Crystal	Space group	Theory	Remark	Result	expt.
Ba9In3O2	P-3m1	r2SCAN	-	distance to the convex hull 33 meV/atom; cohesive energy of the solid 3.30 eV atom⁻¹; Fermi-level density of states 0.95 per eV per atom; bare electronic specific heat coefficient γ 31.2 mJ/(mol K²); mass per unit volume 5.13 g/cm3	-
TiTaCo2	Fm-3m	r2SCAN	-	distance to the convex hull 19 meV/atom; cohesive energy of the solid 5.81 eV atom⁻¹; Fermi-level density of states 0.87 per eV per atom; bare electronic specific heat coefficient γ 8.20 mJ/(mol K²); mass per unit volume 10.36 g/cm3; DFT+SOC formation energy -0.292 eV atom⁻¹	-
Th3Al2C2	I4/mmm	r2SCAN	-	distance to the convex hull 5 meV/atom; cohesive energy of the solid 6.20 eV atom⁻¹; Fermi-level density of states 0.30 per eV per atom; bare electronic specific heat coefficient γ 4.97 mJ/(mol K²); mass per unit volume 8.71 g/cm3; DFT+SOC formation energy -0.462 eV atom⁻¹	-
Fe3Co	Cmmm	r2SCAN	-	distance to the convex hull 4 meV/atom; cohesive energy of the solid 4.81 eV atom⁻¹; Fermi-level density of states 0.38 per eV per atom; bare electronic specific heat coefficient γ 3.56 mJ/(mol K²); mass per unit volume 8.20 g/cm3	-
CaYPt2	P4/mmm	r2SCAN	-	distance to the convex hull 27 meV/atom; cohesive energy of the solid 5.54 eV atom⁻¹; Fermi-level density of states 0.40 per eV per atom; bare electronic specific heat coefficient γ 3.80 mJ/(mol K²); mass per unit volume 10.19 g/cm3; DFT+SOC formation energy -1.092 eV atom⁻¹	-
Ca2NiFeN2	Pmmm	r2SCAN	-	distance to the convex hull 29 meV/atom; cohesive energy of the solid 4.58 eV atom⁻¹; Fermi-level density of states 0.04 per eV per atom; bare electronic specific heat coefficient γ 0.60 mJ/(mol K²); mass per unit volume 4.08 g/cm3	-
Ta5Ru6Zn	Cmmm	r2SCAN	-	distance to the convex hull 31 meV/atom; cohesive energy of the solid 7.01 eV atom⁻¹; Fermi-level density of states 0.83 per eV per atom; bare electronic specific heat coefficient γ 23.5 mJ/(mol K²); mass per unit volume 14.28 g/cm3; DFT+SOC formation energy -0.430 eV atom⁻¹	-
Tm5Tl3	P63/mcm	r2SCAN	4f levels left out	distance to the convex hull 2 meV/atom; Fermi-level density of states 1.00 per eV per atom; bare electronic specific heat coefficient γ 18.80 mJ/(mol K²); mass per unit volume 11 g/cm3; DFT+SOC formation energy -0.470 eV atom⁻¹	-
Sr12Ga6Sn	Im-3	r2SCAN	-	distance to the convex hull 79 meV/atom; cohesive energy of the solid 2.57 eV atom⁻¹; Fermi-level density of states 0.76 per eV per atom; bare electronic specific heat coefficient γ 34.2 mJ/(mol K²); mass per unit volume 3.79 g/cm3; DFT+SOC formation energy -0.366 eV atom⁻¹	-
Mg2Rh4Zn2B	I4/mmm	r2SCAN	-	distance to the convex hull 74 meV/atom; cohesive energy of the solid 4.29 eV atom⁻¹; Fermi-level density of states 0.28 per eV per atom; bare electronic specific heat coefficient γ 6.03 mJ/(mol K²); mass per unit volume 8.14 g/cm3	-
Sr2Pt4InBi3	P-4m2	r2SCAN+rVV10	-	distance to the convex hull 68 meV/atom; cohesive energy of the solid 4.50 eV atom⁻¹; Fermi-level density of states 0.50 per eV per atom; bare electronic specific heat coefficient γ 11.9 mJ/(mol K²); mass per unit volume 11.45 g/cm3; DFT+SOC formation energy -0.554 eV atom⁻¹	-
LaRu2SiP	I4mm	r2SCAN	-	distance to the convex hull 0.0 meV/atom; cohesive energy of the solid 5.99 eV atom⁻¹; Fermi-level density of states 0.46 per eV per atom; bare electronic specific heat coefficient γ 5.40 mJ/(mol K²); mass per unit volume 7.61 g/cm3	-
Ca3CmTi4O12	Pm	r2SCAN+U	-	distance to the convex hull 0.0 meV/atom; Fermi-level density of states 0.15 per eV per atom; bare electronic specific heat coefficient γ 0.42 ×10⁻⁴ k_B/K per atom; mass per unit volume 5.48 g/cm3; M_tot 6 μB per formula unit; DFT+SOC formation energy -3.454 eV atom⁻¹	-
MnRhIrPt	Pmmm	r2SCAN	-	distance to the convex hull 78 meV/atom; cohesive energy of the solid 5.68 eV atom⁻¹; Fermi-level density of states 0.67 per eV per atom; bare electronic specific heat coefficient γ 6.28 mJ/(mol K²); mass per unit volume 15.97 g/cm3; DFT+SOC formation energy -0.317 eV atom⁻¹	-
ScPdAl3	Pnma	r2SCAN	-	distance to the convex hull 86 meV/atom; cohesive energy of the solid 4.41 eV atom⁻¹; Fermi-level density of states 0.44 per eV per atom; bare electronic specific heat coefficient γ 5.20 mJ/(mol K²); mass per unit volume 4.39 g/cm3	-
Ba8Au3	R-3	r2SCAN	-	distance to the convex hull 41 meV/atom; cohesive energy of the solid 2.84 eV atom⁻¹; Fermi-level density of states 1.04 per eV per atom; bare electronic specific heat coefficient γ 27.1 mJ/(mol K²); mass per unit volume 5.20 g/cm3; DFT+SOC formation energy -0.431 eV atom⁻¹	-
Ag3Au6In	P21/m	r2SCAN	-	distance to the convex hull 23 meV/atom; cohesive energy of the solid 3.24 eV atom⁻¹; Fermi-level density of states 0.27 per eV per atom; bare electronic specific heat coefficient γ 6.3 mJ/(mol K²); mass per unit volume 15.06 g/cm3; DFT+SOC formation energy -0.086 eV atom⁻¹	-
Sr3CaMg2	P4/mmm	r2SCAN	-	distance to the convex hull 41 meV/atom; cohesive energy of the solid 1.84 eV atom⁻¹; Fermi-level density of states 1.04 per eV per atom; bare electronic specific heat coefficient γ 14.64 mJ/(mol K²); mass per unit volume 2.36 g/cm3	-
Mg5Zr7	Cm	r2SCAN	-	distance to the convex hull 60 meV/atom; cohesive energy of the solid 3.99 eV atom⁻¹; Fermi-level density of states 0.72 per eV per atom; bare electronic specific heat coefficient γ 20.4 mJ/(mol K²); mass per unit volume 4.60 g/cm3	-
Zr6VRh5	Immm	r2SCAN	-	distance to the convex hull 55 meV/atom; cohesive energy of the solid 6.18 eV atom⁻¹; Fermi-level density of states 0.80 per eV per atom; bare electronic specific heat coefficient γ 22.7 mJ/(mol K²); mass per unit volume 8.61 g/cm3	-
CrZn5	P-62m	r2SCAN	-	distance to the convex hull 62 meV/atom; cohesive energy of the solid 1.80 eV atom⁻¹; Fermi-level density of states 0.28 per eV per atom; bare electronic specific heat coefficient γ 4.02 mJ/(mol K²); mass per unit volume 7.31 g/cm3	-
LuThS2	R-3m	r2SCAN	-	distance to the convex hull 3 meV/atom; cohesive energy of the solid 6.10 eV atom⁻¹; Fermi-level density of states 0.49 per eV per atom; bare electronic specific heat coefficient γ 4.64 mJ/(mol K²); mass per unit volume 9.12 g/cm3; DFT+SOC formation energy -2.048 eV atom⁻¹	-
TaNb2Mo	P4/mmm	r2SCAN	-	distance to the convex hull 31 meV/atom; cohesive energy of the solid 6.68 eV atom⁻¹; Fermi-level density of states 1.05 per eV per atom; bare electronic specific heat coefficient γ 9.88 mJ/(mol K²); mass per unit volume 11.09 g/cm3; DFT+SOC formation energy -0.072 eV atom⁻¹	-
Ag4Zn5Sn	Immm	r2SCAN	-	distance to the convex hull 79 meV/atom; cohesive energy of the solid 2.18 eV atom⁻¹; Fermi-level density of states 0.28 per eV per atom; bare electronic specific heat coefficient γ 6.5 mJ/(mol K²); mass per unit volume 8.47 g/cm3; DFT+SOC formation energy 0.033 eV atom⁻¹	-
Ca2Pd2P	C2/c	r2SCAN	-	distance to the convex hull 105 meV/atom; cohesive energy of the solid 4.04 eV atom⁻¹; Fermi-level density of states 0.25 per eV per atom; bare electronic specific heat coefficient γ 2.95 mJ/(mol K²); mass per unit volume 5.43 g/cm3	-
Na2InPaTe4	P2/m	r2SCAN+rVV10	-	distance to the convex hull 64 meV/atom; cohesive energy of the solid 3.64 eV atom⁻¹; Fermi-level density of states 0.36 per eV per atom; bare electronic specific heat coefficient γ 6.80 mJ/(mol K²); mass per unit volume 5.93 g/cm3; DFT+SOC formation energy -0.919 eV atom⁻¹	-
Cu2NiF5	Cmcm	r2SCAN+U	-	distance to the convex hull 130 meV/atom; Fermi-level density of states 0.32 per eV per atom; bare electronic specific heat coefficient γ 6.16 mJ/(mol K²); mass per unit volume 4.55 g/cm3	-
Mn4Co3	R-3	r2SCAN	-	distance to the convex hull 49 meV/atom; cohesive energy of the solid 4.03 eV atom⁻¹; Fermi-level density of states 0.56 per eV per atom; bare electronic specific heat coefficient γ 9.31 mJ/(mol K²); mass per unit volume 7.91 g/cm3	-
Sr3Pd2Au2Ge4	Immm	r2SCAN	-	distance to the convex hull 83 meV/atom; cohesive energy of the solid 3.93 eV atom⁻¹; Fermi-level density of states 0.53 per eV per atom; bare electronic specific heat coefficient γ 13.9 mJ/(mol K²); mass per unit volume 7.68 g/cm3; DFT+SOC formation energy -0.671 eV atom⁻¹	-
Ti2Co2In	P4/mbm	r2SCAN	-	distance to the convex hull 95 meV/atom; cohesive energy of the solid 4.50 eV atom⁻¹; Fermi-level density of states 0.89 per eV per atom; bare electronic specific heat coefficient γ 10.50 mJ/(mol K²); mass per unit volume 7.41 g/cm3	-
Zr4ZnSnC2	P-6m2	r2SCAN	-	distance to the convex hull 69 meV/atom; cohesive energy of the solid 6.08 eV atom⁻¹; Fermi-level density of states 0.48 per eV per atom; bare electronic specific heat coefficient γ 9.04 mJ/(mol K²); mass per unit volume 6.76 g/cm3; DFT+SOC formation energy -0.739 eV atom⁻¹	-
PtGa	P63/mmc	r2SCAN	-	distance to the convex hull 0.0 meV/atom; cohesive energy of the solid 4.97 eV atom⁻¹; Fermi-level density of states 0.23 per eV per atom; bare electronic specific heat coefficient γ 1.08 mJ/(mol K²); mass per unit volume 13.04 g/cm3; DFT+SOC formation energy -0.674 eV atom⁻¹	PtGa (P213): formation enthalpy = -115 kJ/mol (by direct synthesis calorimetry)